DFT results

Crystal, Space group, System, Theory, Remark, Result, lab value
Al2Ga3O14SnY3, No. 150, -, r²SCAN, -, formation energy -2.9 eV/atom, -
AgTaO3 (silver tantalate), No. 167, (10-11) slab, r2SCAN+rVV10, -, surface energy 1.3 J/m2, -
CoFeLi2O4, No. 15, -, r2SCAN+U shifted to the HSE06 gap, -, direct absorption at 589 nm 0.00 per μm, -
ThOTe (thorium oxytelluride), No. 129, 600 K, r2SCAN+rVV10, -, frequency below which heat is carried (50%) 65 cm-1; frequency below which heat is carried (90%) 283 cm-1, -
Gd3InO6, No. 36, 600 K, r²SCAN, -, median free path (heat carriers) 20 nm; median speed (heat carriers) 2.4 km/s; median lifetime (heat carriers) 6.8 ps, -
AgCN3O2, No. 57, -, r²SCAN, -, energy above hull 770 meV/atom; cohesive energy 4.18 eV/atom; density 3.33 g/cm³, -
FeGaRhZr, No. 216, -0.75% biaxial strain parallel to (001), MACE-MPA-0 (machine-learned potential), -, lowest optical phonon at the zone centre (negative if imaginary) 154.5 cm⁻¹, -
Ni2AuIn, P4/mmm, -, PBEsol+DMFT, -, largest lasting moment of a d shell in the paramagnet 0.083 μB; largest instantaneous moment of a d shell 0.968 μB; mass enhancement of the quasiparticles 1.489, -
O6RuScSr2, No. 2, -, r²SCAN, -, density 5.48 g/cm³; energy above competing phases -70 meV/atom; cohesive energy 5.87 eV/atom, -
BaLi2Te2, No. 139, -, TM, -, volume 28 Å³/atom, -
SSe2Y2, No. 71, -, r2SCAN+rVV10, -, mean phonon frequency (Y) 146 cm-1; mean phonon frequency (Se) 142 cm-1; mean phonon frequency (S) 205 cm-1, -
C3Ta2Ti, No. 164, "neutral vacant Ta site (Va_Ta) (site 2 of 2), 48-site supercell", r2SCAN+SOC, -, density of states within about 0.4 eV of the Fermi level 0.251 states/eV per atom, -
La8P3S4Se, No. 166, -, r2SCAN+rVV10, -, interband ε2 (0.5 eV) 12; interband ε2 (0.75 eV) 3.0; interband ε2 (1 eV) 1.1; interband ε2 (1.25 eV) 0.70; interband ε2 (1.5 eV) 0.54; interband ε2 (2 eV) 0.93, -
Ag4CuY5, No. 123, -, r²SCAN, -, mean Bader charge (Y) 1.57 e; mean Bader charge (Cu) -1.58 e; mean Bader charge (Ag) -1.57 e, -
columbite-type magnesium niobate, -, -, PBE0, -, calculated band gap 6.1 eV, "optical gap = 4.2 eV (single crystal, 15 K, optical absorption edge)"
Ga2O4V, No. 74, -, Boltzmann equation in r2SCAN+U+rVV10, -, "share of the lattice thermal conductivity that is tunnelling between modes at 300 K by the Boltzmann equation in r2SCAN+U 1.00 %; mean width of the phonons, as a share of their frequency, at 300 K by the Boltzmann equation in r2SCAN+U 1.00 %", -
Cr4V5, No. 139, -, r2SCAN + spin-orbit coupling, -, "orbital moments (spins along c, Cr) -0.010 μB; orbital moments (spins along a, Cr) -0.009 μB", -
half-Heusler PtSbSc, No. 216, "(100) slab, top layer Pt, then ScSb, from the bulk band edges", HSE06, -, surface ionization energy 4.2 eV, -
C6H8Cl2O4Pb2, P21/c, -, r2SCAN shifted to the HSE06 gap + spin-orbit coupling, -, refractive index at 589 nm (perpendicular to the bc plane) 1.94; refractive index at 589 nm (along b) 1.96; refractive index at 589 nm (along c) 2.13, -
As2AuCs3K2, No. 166, -, r2SCAN+rVV10 shifted to the HSE06 gap, -, calculated onset above band gap 0.27 eV; onset of direct absorption at 10 per μm 2.46 eV; direct absorption at 589 nm 4.6 per μm; efficiency of an ideal solar cell 0.5 μm thick by direct absorption 19.0 %, -
Ga4S4SeTe, C2/m, at 3 GPa, MS1, -, density of states within about 0.2 eV of the Fermi level 0.387 states/eV per atom, -
Nb2Te, P4/nmm, "sheet, 1 layer", r2SCAN+D3(BJ), -, work function 3.9 eV, -
OS3Sc8Se4, No. 166, -, r²SCAN, -, states at the Fermi level 0.37 per eV per atom, -
Co2Sn2Ti, No. 59, -, r²SCAN, -, volume 16 Å³/atom, -
CoGe2 (cobalt digermanide), No. 225, -, G0W0@r2SCAN, -, lifetime of electrons at 2 eV by G0W0 10.5 fs; inelastic mean free path of electrons at 2 eV by G0W0 6.6 nm; inelastic mean free path of electrons at 5 eV by G0W0 3.3 nm; lifetime of holes at 2 eV by G0W0 3.0 fs; inelastic mean free path of holes at 2 eV by G0W0 1.2 nm, -
Al2Ge3La2, No. 12, "(010) slab, top layer Al2Ge3La2, then Al2Ge3La2", r²SCAN, -, work function 3.5 eV, -
As4CdGa4S, No. 160, in the unit cell of ZnGa4As4S, r²SCAN, -, mean distance to the nearest neighbour 2.402 Å; mean distance from the Cd site to its 4 nearest neighbours 2.529 Å, -
La2Si3, No. 2, -, r²SCAN, -, resistivity times mean free path along worst axis 53.7 ×10⁻¹⁶ Ω m², -
Cr3Ga, No. 225, -, r²SCAN, -, lowest optical phonon at the zone centre (negative if imaginary) 181.1 cm⁻¹, -
Al2CoIr2MnTi2, No. 115, -, r²SCAN, -, "sizes of spin moments (with spin-orbit coupling, Ti) 0.16 μB; sizes of spin moments (with spin-orbit coupling, Mn) 3.46 μB; sizes of spin moments (with spin-orbit coupling, Co) 1.58 μB; net spin moment (with spin-orbit coupling) 1.71 μB per formula unit", -
Al3Ga2PSb4, No. 160, -, r²SCAN, without LO-TO splitting, highest zone-center phonon 419 cm-1, -
Cu2ZnSiTe2S2, Fmm2, -, r²SCAN, -, mean on site force constant (Cu) 65 N/m; mean on site force constant (Zn) 77 N/m; mean on site force constant (Si) 210 N/m; mean on site force constant (Te) 150 N/m; mean on site force constant (S) 138 N/m, -